Crystal; Space group; Functional; Remark; Result; measured
Sr2ZnWO6; Fm-3m; DFT-HSE06; -; "electronic contribution to the dielectric constant 4.12; refractive index 2.03; birefringence Δn 0.000; sub-bandgap reflectance 0.116; electronic polarizability volume 15.3 Å³ per formula unit"; -
hafnium germanate; Cmcm; r²SCANh; -; "electronic contribution to the dielectric constant 3.48; lowest zone-center optical phonon frequency 80 cm⁻¹; highest Γ-point phonon frequency including LO–TO splitting 952 cm⁻¹"; -
Li3VO4·6H2O; R3; DFT-r2SCAN; -; "electronic contribution to the dielectric constant 2.46; ε_ion 3.43; refractive index 1.57; birefringence Δn 0.003; sub-bandgap reflectance 0.049; electronic polarizability volume 17.9 Å³ per formula unit"; -
GaAlSe3; Cmc21; DFT-HSE06; -; "electronic contribution to the dielectric constant 6.66; refractive index 2.58; birefringence Δn 0.418; sub-bandgap reflectance 0.195; electronic polarizability volume 17.8 Å³ per formula unit"; -
CrNbF6; I4/mmm; r²SCAN+U and HSE06; has imaginary modes; "electronic contribution to the dielectric constant 2.17; refractive index 1.47; birefringence Δn 0.002; sub-bandgap reflectance 0.036; electronic polarizability volume 9.19 Å³ per formula unit; frequency of the highest polar LO mode 684 cm⁻¹"; -
TbBi2O4Cl; P4/mmm; DFT-HSE06; -; "electronic contribution to the dielectric constant 4.86; refractive index 2.21; birefringence Δn 0.146; sub-bandgap reflectance 0.141; electronic polarizability volume 18.1 Å³ per formula unit"; -
AgAlTeSe; I212121; r²SCAN and r²SCAN+rVV10; -; "electronic contribution to the dielectric constant 6.89; ε_ion 2.16; refractive index 2.62; birefringence Δn 0.060; sub-bandgap reflectance 0.201; electronic polarizability volume 17.2 Å³ per formula unit"; -
Dy2Cu(SO4)2(TeO3)2; P-1; DFT-HSE06; -; "electronic contribution to the dielectric constant 3.31; refractive index 1.82; birefringence Δn 0.116; sub-bandgap reflectance 0.084; electronic polarizability volume 29.0 Å³ per formula unit"; -
Cu2HgSiTe3S; Cm; r²SCAN and r²SCAN+rVV10; -; "electronic contribution to the dielectric constant 12.2; ε_ion 4.20; refractive index 3.50; birefringence Δn 0.420; sub-bandgap reflectance 0.308; electronic polarizability volume 38.0 Å³ per formula unit"; -
In3CrO6; R-3; r²SCAN+U and HSE06; -; "electronic contribution to the dielectric constant 4.22; ε_ion 6.27; refractive index 2.05; birefringence Δn 0.032; sub-bandgap reflectance 0.119; electronic polarizability volume 15.1 Å³ per formula unit"; -
AlIrF6; R-3; DFT-HSE06; -; "electronic contribution to the dielectric constant 2.46; refractive index 1.57; birefringence Δn 0.014; sub-bandgap reflectance 0.049; electronic polarizability volume 7.06 Å³ per formula unit"; -
KCuTe; P63/mmc; r²SCAN and r²SCAN+rVV10; -; "electronic contribution to the dielectric constant 6.53; ε_ion 2.12; refractive index 2.56; birefringence Δn 0.806; sub-bandgap reflectance 0.191; electronic polarizability volume 13.0 Å³ per formula unit"; -
C12H18; P-1; DFT-HSE06; -; "electronic contribution to the dielectric constant 2.78; refractive index 1.67; birefringence Δn 0.243; sub-bandgap reflectance 0.062; electronic polarizability volume 20.1 Å³ per formula unit"; -
palladium thiophosphate; P-3m1; DFT-HSE06; -; "electronic contribution to the dielectric constant 5.77; refractive index 2.40; birefringence Δn 0.089; sub-bandgap reflectance 0.170; electronic polarizability volume 43.5 Å³ per formula unit"; -
V7S8; P-1; DFT-HSE06; -; "electronic contribution to the dielectric constant 12.2; refractive index 3.49; birefringence Δn 1.368; sub-bandgap reflectance 0.307; electronic polarizability volume 45.8 Å³ per formula unit"; -
CaFeSbO5; C2/c; r²SCAN+U and HSE06; -; "electronic contribution to the dielectric constant 3.70; ε_ion 9.40; refractive index 1.92; birefringence Δn 0.105; sub-bandgap reflectance 0.100; electronic polarizability volume 11.8 Å³ per formula unit"; -
Ca2Zr3O8; C2/m; DFT-r2SCAN; -; "electronic contribution to the dielectric constant 3.73; ε_ion 12.6; refractive index 1.93; birefringence Δn 0.212; sub-bandgap reflectance 0.101; electronic polarizability volume 21.1 Å³ per formula unit"; -
Cu2SiSe2S; Cmc21; DFT-r2SCAN; -; "electronic contribution to the dielectric constant 9.00; ε_ion 1.99; refractive index 3.00; birefringence Δn 0.201; sub-bandgap reflectance 0.250; electronic polarizability volume 20.3 Å³ per formula unit"; -
InAlP2; I-42d; DFT-r2SCAN; -; "electronic contribution to the dielectric constant 8.36; ε_ion 2.64; refractive index 2.89; birefringence Δn 0.037; sub-bandgap reflectance 0.236; electronic polarizability volume 15.6 Å³ per formula unit"; InAlP2 (alloy, F-43m): refractive index = 2.9251 (film, at 1735.21 nm, spectroscopic ellipsometry at 1.735 µm)
Ba5Y8Mn4O21; I4/m; r²SCAN+U and HSE06; -; "electronic contribution to the dielectric constant 4.04; ε_ion 15.2; refractive index 2.01; birefringence Δn 0.019; sub-bandgap reflectance 0.113; electronic polarizability volume 66.5 Å³ per formula unit"; -
GdRuO4; P-1; r²SCAN and HSE06; -; "electronic contribution to the dielectric constant 7.26; ε_ion 26.0; refractive index 2.69; birefringence Δn 0.290; sub-bandgap reflectance 0.210; electronic polarizability volume 11.9 Å³ per formula unit"; -
AlVMoO7; Pnma; DFT-r2SCAN; -; "electronic contribution to the dielectric constant 3.42; ε_ion 5.63; refractive index 1.85; birefringence Δn 0.229; sub-bandgap reflectance 0.089; electronic polarizability volume 15.0 Å³ per formula unit"; -
Ag3SbS4; Pmn21; DFT-r2SCAN; -; "electronic contribution to the dielectric constant 7.95; ε_ion 2.54; refractive index 2.82; birefringence Δn 0.047; sub-bandgap reflectance 0.227; electronic polarizability volume 32.3 Å³ per formula unit"; -
Sr3YRhO6; R-3c; DFT-r2SCAN; -; "electronic contribution to the dielectric constant 4.43; ε_ion 8.96; refractive index 2.10; birefringence Δn 0.185; sub-bandgap reflectance 0.126; electronic polarizability volume 19.9 Å³ per formula unit"; -
CaYAgS3; C2/m; DFT-r2SCAN; has imaginary modes; "electronic contribution to the dielectric constant 6.25; refractive index 2.50; birefringence Δn 0.028; sub-bandgap reflectance 0.184; electronic polarizability volume 20.1 Å³ per formula unit; frequency of the highest polar LO mode 335 cm⁻¹"; -
Ba3ErRu2O9; P63/mmc; DFT-HSE06; -; "electronic contribution to the dielectric constant 5.62; refractive index 2.37; birefringence Δn 0.521; sub-bandgap reflectance 0.165; electronic polarizability volume 31.3 Å³ per formula unit"; -
Ba3CaIrO6; R-3c; PBEsol+U; -; "electronic contribution to the dielectric constant 5.93; ε_ion 10.4; refractive index 2.44; birefringence Δn 0.140; sub-bandgap reflectance 0.175; electronic polarizability volume 25.7 Å³ per formula unit"; -
MgP2O6; C2/c; DFT-HSE06; -; "electronic contribution to the dielectric constant 2.43; refractive index 1.56; birefringence Δn 0.035; sub-bandgap reflectance 0.048; electronic polarizability volume 8.15 Å³ per formula unit"; MgP2O6 (amorphous): refractive index = 1.4974 (at 546.1 nm)
Ba2ZrOSe3; Immm; DFT-HSE06; -; "electronic contribution to the dielectric constant 5.98; refractive index 2.45; birefringence Δn 0.229; sub-bandgap reflectance 0.176; electronic polarizability volume 27.8 Å³ per formula unit"; -
CaCr2Se4; P2/m; r²SCAN and HSE06; -; "electronic contribution to the dielectric constant 7.98; ε_ion 4.97; refractive index 2.83; birefringence Δn 0.590; sub-bandgap reflectance 0.228; electronic polarizability volume 26.8 Å³ per formula unit"; -
MgNiF5; C2/c; r²SCAN+U and HSE06; -; "electronic contribution to the dielectric constant 2.43; ε_ion 5.12; refractive index 1.56; birefringence Δn 0.076; sub-bandgap reflectance 0.048; electronic polarizability volume 6.19 Å³ per formula unit"; -
C13H14Cl2CoN2; Imm2; r²SCAN+rVV10 and HSE06; -; "electronic contribution to the dielectric constant 3.04; ε_ion 0.79; refractive index 1.74; birefringence Δn 0.168; sub-bandgap reflectance 0.073; electronic polarizability volume 30.1 Å³ per formula unit"; -